Crystal	Symmetry	System	Functional	Volume [Å³/atom]	experiment
B2 InPd	-	-	DFT-PBEsol	17	-
KAgO2	P2/m	-	DFT-PBEsol	16	-
LaAg2Pb2	I4/mmm	-	SG4	26	-
GdTmP2O8	I-4m2	-	DFT-r2SCAN	12	-
Pd7V	Fm-3m	-	HISS	15	-
Ge4SiSe6	Cc	-	r²SCAN+rVV10	27	-
half-Heusler RuTaSb	-	ε_[001] = +1.2%, uniaxial	DFT (LDA)	19	-
covellite CuS	P63/mmc	-	BLYP	18	volume 17.01 Å³/atom (diffraction)
CuNi3	Cmmm	-	DFT-r2SCAN	11	-
VHf2Te4	C2/m	-	r²SCAN+rVV10	26	-
Al4GaAsSb4	R3m	+1.5% (0001) biaxial strain	DFT-r2SCAN	29	-
GdCoAl2	Cmmm	-	MACE-MPA-0 (machine-learned potential)	18	-